Calculated properties

| compound | symmetry | system | method | remark | result | lab value |
|---|---|---|---|---|---|---|
| V2MnNi3Ga2 | Pn-3m, no. 224 | - | SevenNet-0 (machine-learned potential) | - | Hill-averaged shear modulus G_H 8.40 GPa; E_VRH 24.78 GPa; maximum phonon frequency at Γ (simulation cell) 222.9 cm-1; mixing energy relative to VMn2Ga and VNi2Ga in the Fm-3m structure -18.41 meV/atom; ν_VRH 0.475; isotropic aggregate V_P 4.652 km s⁻¹ | - |
| CsMgSbS3 | P21/m, no. 11 | - | r2SCAN+rVV10 | - | m*_DOS (electrons) 1.9 m_0; 300 K effective density of conduction-band states N_C 6.4e+19 cm^-3; energy offset of the second conduction band from the first 0.67 eV; hole effective mass m_p* 2.0 m_0; density of states effective mass of holes 6.0 m_0; valence band effective density of states N_v at room temperature 3.7e+20 cm^-3 | - |
| La2AlRhO6 | Fm-3m, no. 225 | - | r2SCAN meta-GGA | - | m*_DOS (electrons) 1.7 m_0; 300 K effective density of conduction-band states N_C 5.3e+19 cm^-3; energy offset of the second conduction band from the first 1.03 eV; hole effective mass m_p* 2.1 m_0; density of states effective mass of holes 11 m_0; valence band effective density of states N_v at room temperature 9.1e+20 cm^-3 | - |
| Na3BiCl6 | R-3, no. 148 | - | r2SCAN+rVV10 | - | magnitude of the Cl quadrupole coupling constant 18.1 MHz; frequency of the uppermost Cl NQR line 9.07 MHz | - |
| Ge2MoO6 | C2/c | - | HSE06 hybrid DFT | - | calculated smallest valence-to-conduction band separation at the same k-point 1.78 eV | - |
| Zr3Hf3Ge2Si | P-62m, no. 189 | - | DFT (PBEsol) | - | elastic tensor component C33 199.3 GPa; elastic tensor component C44 94.97 GPa; maximum phonon frequency at Γ (simulation cell) 421.1 cm-1; ν_VRH 0.252; isotropic aggregate V_P 5.123 km s⁻¹; transverse elastic wave velocity in the polycrystal 2.951 km s⁻¹ | - |
| Ti2FeCo9 | P4/mmm, no. 123 | - | PBEsol+DMFT | - | maximum long-time d-shell magnetic moment in the paramagnetic phase 1.512 μ_B; largest instantaneous d-shell moment m_inst 2.254 μ_B; mass enhancement factor 1.991 | - |
| LiPt4CdP | P4/mmm, no. 123 | - | r2SCAN meta-GGA | - | total DOS at the Fermi energy calculated with SOC 0.29 per eV per atom | - |
| Sr2Cu3O2Se2 | I4/mmm, no. 139 | - | r2SCAN meta-GGA | - | magnetic moment 0.00 μB/atom | - |
| Ba2CrF6 | P21/c, no. 14 | - | r2SCAN+U | - | average volume per atom 17.5 Å³/atom | - |
| MgCoAl4 | Pmma | - | r2SCAN meta-GGA | - | ρλ along the worst axis 33.1 ×10⁻¹⁶ Ω m² | - |
| Ba5As3(0001) slab | P63/mcm, no. 193 | terminated by a half layer of Ba over Ba3As3 | r2SCAN+rVV10 | - | WF 1.58 eV | - |
| alpha-platinum dioxide | P-3m1, no. 164 | - | HSE06 hybrid DFT | - | calculated energy band gap 2.92 eV | PtO2 (P-3m1): band gap = 1.8 eV (nanostructure, quoted from Jin et al.) |
| LiCe2AgO2Te2 | P-4m2, no. 115 | - | r2SCAN shifted to the HSE06 gap | - | static refractive index n(0) 2.40; electronic contribution to the dielectric constant 5.76; n(589 nm) 2.52; birefringence in the long-wavelength limit 0.001; birefringence at 589 nm 0.000; photon energy at which the direct absorption coefficient reaches 1 μm⁻¹ 2.70 eV | - |
| La2CuSbS5 | Ima2, no. 46 | - | r2SCAN meta-GGA | - | calculated a_V (lowest direct gap) 0.27 eV; hydrostatic bulk modulus 64.7 GPa | - |
| Li5Ca7Sn11 | Cmcm | - | r2SCAN meta-GGA | - | plasma energy 2.14 eV; RMS Fermi velocity 3.91 ×10⁵ m/s; ρλ 45.9 ×10⁻¹⁶ Ω m²; minimum plasma energy ħω_p 0.64 eV; maximum Drude plasma frequency 3.46 eV; product of bulk resistivity and mean free path (ρ_0λ) along the optimal axis 18.5 ×10⁻¹⁶ Ω m² | - |
| Ba8InGaSb6O24 | I-4m2 | - | r2SCAN+rVV10 | - | D_calc 6.92 g/cm³; energy relative to competing phases 20 meV/atom; cohesive energy E_c 5.07 eV atom⁻¹ | - |
| KNaWBr6 | P-31c, no. 163 | - | HSE06 hybrid DFT | - | calculated energy band gap 1.12 eV | - |
| La6SnSe5 | C2/m, no. 12 | - | HSE06 hybrid DFT | - | calculated energy band gap 0.00 eV | - |
| Cs3NbO4 | Imm2, no. 44 | ε_biax = +1.5% in the (001) plane, all other strains zero | r2SCAN meta-GGA | - | E_strain 1.355 meV/atom; ⟨σ_∥⟩ (tension positive) 0.708 GPa | - |
| Sc4RhPd3 | P4/mmm | - | r2SCAN meta-GGA | metallic, and in good metals electrons carry most of the heat | electronic thermal conductivity from the Wiedemann–Franz law at room temperature 64 W/m-K; K/G 3.36; speed of longitudinal sound waves 5.01 km s⁻¹; shear sound velocity 2.31 km s⁻¹; v_m 2.60 km s⁻¹; Θ_D 298 K; glass limit of κ_lat 0.79 W/m-K | - |
| SrCa7Mn6Al2O20 | P1, no. 1 | - | r2SCAN+U shifted to the HSE06 gap | - | static refractive index n(0) 2.06; electronic contribution to the dielectric constant 4.23; n(589 nm) 2.18; birefringence in the long-wavelength limit 0.105; birefringence at 589 nm 0.198; photon energy at which the direct absorption coefficient reaches 1 μm⁻¹ 2.40 eV | - |
| PbZr3O2 | P-4m2, no. 115 | - | r2SCAN+rVV10 | the magnetic order is undecided | magnetic moment 0.02 μB/atom | - |
| Rb2Tl3GaBr6 | C2/m, no. 12 | - | r2SCAN+rVV10 | - | V_zz(Rb) -0.67 ×10²¹ V/m²; EFG asymmetry parameter η at the Rb site 0.39; magnitude of the Rb quadrupole coupling constant 2.18 MHz; frequency of the uppermost Rb NQR line 1.12 MHz; V_zz(Ga) -1.32 ×10²¹ V/m²; EFG asymmetry parameter η at the Ga site 0.23 | - |
| Y5ScNi2Zn4 | C2/m | +3% biaxial strain in the (001) plane | PET-OMAD-S (machine-learned potential) | - | E_strain 13.32 meV/atom; ⟨σ_∥⟩ (tension positive) 3.390 GPa | - |
| Al2GeO4F2 | Pnma, no. 62 | V_{O}, growth environment most conducive to this defect, lattice site 4c (0.03, 0.25, 0.28) | r2SCAN with HSE06 band edges | further charges may be stable | formation energy at the VBM for charge state +2 -3.32 eV; formation energy at the VBM for charge state +1 -0.80 eV; formation energy at the VBM for charge state 0 1.66 eV | - |
| BiInF6 | R-3, no. 148 | holes | r2SCAN + SOC | - | S (900 K, doping 1e+18 cm⁻³) 792 uV/K; S (900 K, doping 1e+19 cm⁻³) 594 uV/K; S (900 K, doping 1e+20 cm⁻³) 396 uV/K; S (900 K, doping 1e+21 cm⁻³) 196 uV/K | - |
| In3Ga2Al3As8 | P222 | Mg substituting for In (site 2 of 3), 1 in 6 | DFT (PBEsol) | - | substitution energy E_sub 0.08 eV | - |
| monoclinic YAM | - | Al_{i}, growth conditions giving the lowest defect formation energy | r2SCAN with HSE06 band edges | further charges may be stable | formation energy for E_F in the middle of the band gap -1.81 eV | - |
| CdCN2 | R-3m | Li on Cd's site | HSE06 hybrid DFT | - | (0/−) acceptor level above the valence band 0.09 eV; (0/−) acceptor level below the conduction band 3.54 eV | - |
| MnGaSi | Pmma, no. 51 | - | r2SCAN meta-GGA | - | site magnetic moment (max.) 2.31 μ_B; magnetization 0.60 T; absolute spin polarisation at the Fermi level 41 %; energy of the lowest non-ferromagnetic order relative to the ferromagnetic state 12 meV per magnetic atom | - |
| ScZnGa | P63/mmc | - | r2SCAN meta-GGA | - | E_form -0.58 eV atom⁻¹ | - |